At the EAM (force field) level, PtPd2Ni6 (space group C2/m) shows a lowest optical-branch frequency at the BZ center (negative for an imaginary mode) of 101.3 1/cm.

According to PBEsol, TaNiCu4 (space group F-43m) (fixed TaPtCu4 cell) has a lowest optical-branch frequency at the BZ center (negative for an imaginary mode) of 80.44 1/cm.

At the optB88-vdW level, rock-salt indium mononitride (space group Fm-3m) ((110) biaxial strain, ε = -1.6%) shows a lowest optical-branch frequency at the BZ center (negative for an imaginary mode) of 241.5 1/cm.

According to rVV10, ordered NiTe0.25S0.75 (space group Pm) (fixed Be4TeS3 cell) has a lowest optical-branch frequency at the BZ center (negative for an imaginary mode) of 70.89 1/cm.

At the optB88-vdW level, BaO3 (space group Aea2) (at 7.5 GPa) shows a lowest optical-branch frequency at the BZ center (negative for an imaginary mode) of -49.25 1/cm.

At the SevenNet-l3i5+D3(BJ) (machine-learned potential) level, Zr3S2Se4 (space group R3) shows a lowest optical-branch frequency at the BZ center (negative for an imaginary mode) of 66.13 1/cm.

According to PET-OMat-S (machine-learned potential), TaAu (space group Pmma) has a lowest optical-branch frequency at the BZ center (negative for an imaginary mode) of 45.01 1/cm.

According to HSE06, CdNiC2O6 (space group R-3) (+2% biaxial strain parallel to (0001), zero out-of-plane strain) has a lowest optical-branch frequency at the BZ center (negative for an imaginary mode) of 128.2 1/cm.

According to rVV10, TaNbSe (space group P4mm) has a lowest optical-branch frequency at the BZ center (negative for an imaginary mode) of 47.67 1/cm.

At the SevenNet-l3i5 (machine-learned potential) level, CdAl4Sb4Se (space group R3m) shows a lowest optical-branch frequency at the BZ center (negative for an imaginary mode) of 28.30 1/cm.

At the r²SCAN level, In4C3 (space group R-3m) shows a lowest optical-branch frequency at the BZ center (negative for an imaginary mode) of 65.14 1/cm.

At the r²SCAN level, rutile GeO2 (space group P42/mnm) shows a lowest optical-branch frequency at the BZ center (negative for an imaginary mode) of 166.5 1/cm, a mean clamped-ion dielectric constant of 4.008, an isotropically averaged refractive index n(λ → ∞) of 2.002 and a birefringence n_∥ − n_⊥ relative to the optic axis of 0.081. In the lab, it shows an electronic permittivity of 4.1 (in the basal plane) and a refractive index of 2.05 (tetragonal, rutile). In the lab, GeO2 (hexagonal, P3121) shows a size of the birefringence of 0.04.

At the r²SCAN level, ordered Mo0.75W0.25O3 (space group P1) ((001) biaxial strain, ε = +1.5%) shows a lowest optical-branch frequency at the BZ center (negative for an imaginary mode) of 49.40 1/cm, a mean clamped-ion dielectric constant of 5.304 and an isotropically averaged refractive index n(λ → ∞) of 2.303.

According to HSE06, LaBiAl2O6 (space group Imm2) (uniaxial [100] strain of -3%) has a lowest optical-branch frequency at the BZ center (negative for an imaginary mode) of 67.40 1/cm.

According to PBEsol, TiGeO4 (space group C2221) has a lowest optical-branch frequency at the BZ center (negative for an imaginary mode) of -40.69 1/cm.

According to SevenNet-l3i5 (machine-learned potential), BaAlCu2 (space group R3m) has a lowest optical-branch frequency at the BZ center (negative for an imaginary mode) of 51.83 1/cm.